CaLu2O4 (Pnma) by an estimate of Ce³⁺'s light (r²SCAN+U ΔSCF and a learned potential's force constants, scaled to measurement) → estimated energy of Ce³⁺'s 5d-4f emission 2.47 eV